formula & space group & case & functional & result & experiment \\
\hline
BaV3S6I2 & P321 & - & HSE & calculated minimum direct band gap 0.92 eV & - \\
cubic Eu$_2$IrPd & Fm$\bar{3}$m & - & r²SCAN & ΔE$_f$ -0.5 eV per atom & - \\
orthorhombic TiO(C$_2$O$_4$) & Imm2 & - & r2SCAN, of the electrons alone & linear birefringence 0.565; refractive index 1.811 & - \\
Sc3IrC4 & Immm & - & GGA-PBE & crystallographic density D$_x$ 6.64 g/cm³; energy relative to competing phases -9 meV atom⁻¹; crystal binding energy relative to isolated atoms 6.90 eV per atom; density of states at the Fermi level 0.34 per eV per atom & - \\
tetragonal RbF$_2$ & I4/mmm & - & r²SCAN & ΔE$_f$ -2.0 eV per atom & - \\
B2 PdCu & Pm-3m & - & r²SCAN & resistivity ρ at 300 K 4 μΩ-cm & resistivity 5.48 μΩ cm (polycrystal, 295 K, resistometry) \\
Bi2BrCl & Cm & - & HSE & calculated minimum direct band gap 1.23 eV & - \\
orthorhombic VReCo$_2$Si$_2$ & Imm2 & - & r²SCAN & average volume per atom 11 Å³/atom & - \\
LiPbLuO4 & Imma & - & HSE & calculated minimum direct band gap 2.61 eV & - \\
cubic Li$_3$Mn$_4$Ni$_4$Ge$_4$ & P$\bar{4}$3m & double counting: fixed, kelvin: 600 & PBEsol+DMFT at 600 K with a fixed double counting & magnetic-ion contribution to the states at the poorer edge of the DMFT gap (0 if there is no gap or a wide band sets it) 0.0 % & - \\
orthorhombic Pd$_4$PtSnP & Pmma & - & r²SCAN & ΔE$_f$ -0.5 eV per atom & - \\
rhombohedral Cs$_3$PS$_3$ & R3m & - & r2SCAN+rVV10 & crystallographic density D$_x$ 3.82 g/cm³; crystal binding energy relative to isolated atoms 3.31 eV per atom & - \\
tetragonal TlPaO$_4$ & I4$_1$/a & - & HSE & calculated band gap 3.1 eV & - \\
rhombohedral BiSbS$_3$ & R3m & freestanding sheet, 3L & PET-OMat-S+D3(BJ) (machine-learned potential) & energy of cleavage 0.3 J m⁻² & - \\
tetragonal IrSe$_2$ & P4$_2$/mnm & - & GGA-PBE & DOS within ~0.2 eV of E$_F$ 1.143 states/eV per atom & - \\
rhombohedral AlBN$_2$ & R3m & - & optB88-vdW & average volume per atom 8 Å³/atom & - \\
monoclinic NaSbSe$_2$ & C2/c & - & r²SCAN & crystallographic density D$_x$ 4.59 g/cm³; energy relative to competing phases -57 meV atom⁻¹; crystal binding energy relative to isolated atoms 2.93 eV per atom & NaSbSe2 (β, NaCl type, high-temperature modification, Fm-3m): density 4.73 g/cm³ (X-ray density) \\
ScTaO4 & Pc & Hf substituting for Ta, 1 in 4 & GGA-PBEsol & a 5.077 Å; b lattice parameter 5.062 Å; lattice parameter c 5.176 Å; average nearest-neighbor distance at the 7-coordinate dopant site 2.126 Å; ΔV/V (per-atom volumes) 1.611 % & - \\
orthorhombic Ba$_3$Fe$_2$O$_6$ & Imm2 & - & r²SCAN & maximum local magnetic moment 3.67 μB; spontaneous magnetization 0.00 T; energy gain of the FM state over the most stable alternative spin configuration -49 meV per magnetic atom & - \\
orthorhombic Cs$_4$AuSbCl$_{10}$ & Cmmm & - & HSE & calculated band gap 0.5 eV & - \\
Na4O(O2) & P2/m & - & HSE & calculated minimum direct band gap 3.22 eV & - \\
LiIrS2 & P-3m1 & temperature: 300 & r²SCAN & κ$_L$ along the highest-κ direction at 300 K (r2SCAN, BTE) 18.87 W m⁻¹ K⁻¹; r2SCAN phonon thermal conductivity κ$_{ph}$ in the direction of poorest heat conduction at 300 K 1.84 W m⁻¹ K⁻¹; κ$_L$,max/κ$_L$,min (r2SCAN, 300 K) 10.2; mean κ$_{lat}$ at 300 K with no phonon–isotope scattering (r2SCAN phonon BTE) 13.31 W m⁻¹ K⁻¹; mean phonon Γ/ω (r2SCAN, 300 K) 2.1 %; off-diagonal fraction κ$_{OD}$/κ$_L$ at 300 K (BTE, r2SCAN) 1 % & - \\
trigonal NbWCN & P3m1 & - & GGA-PBE & average volume per atom 11 Å³/atom & - \\
orthorhombic NaLaZr$_2$O$_6$ & Pmc2$_1$ & - & r²SCAN & average volume per atom 13 Å³/atom & - \\
monoclinic HfTiO$_4$ & P2$_1$ & biaxially strained by -1.5% in the (001) plane & PET-OMat-S+D3(BJ) (machine-learned potential) & energy difference ΔE with respect to the unstrained lattice 6.378 meV atom⁻¹; average of the two in-plane principal stresses (tension taken as positive) -6.526 GPa & - \\
rhombohedral NaTlO$_2$ & R$\bar{3}$m & 3 GPa & MS2 & electron band mass 0.24 m₀ & - \\
Li2MnF5 & C2/m & - & r2SCAN+U & ΔE$_f$ -3.0 eV per atom & - \\
C & - & freestanding sheet, bilayer, 0° twist, C atop C & rev-vdW-DF2 & adhesion energy between the two layers 0.273 J m⁻² & - \\
orthorhombic Na$_3$BO$_3$ & Pnma & - & r²SCAN & magnetization M 0.0 μB per atom & - \\
hexagonal MoNbTe$_4$ & P$\bar{6}$m2 & Fe on the Mo site (Fe$_\text{Mo}$), 1/4 substitution & rVV10 & a 3.684 Å; lattice parameter c 13.84 Å; average nearest-neighbor distance at the 6-coordinate dopant site 2.690 Å; ΔV/V (per-atom volumes) -0.618 % & - \\
trigonal GeSi$_3$ & P3m1 & - & r²SCAN & a 3.866 Å; lattice parameter c 6.392 Å; crystallographic density D$_x$ 3.149 g/cm³; mean nearest-neighbour distance 2.369 Å & - \\
BaTh2P3 & P-3m1, No. 164 & - & r2SCAN+rVV10, from the optical spectrum & intraband plasma energy ħω_p 2.98 eV & - \\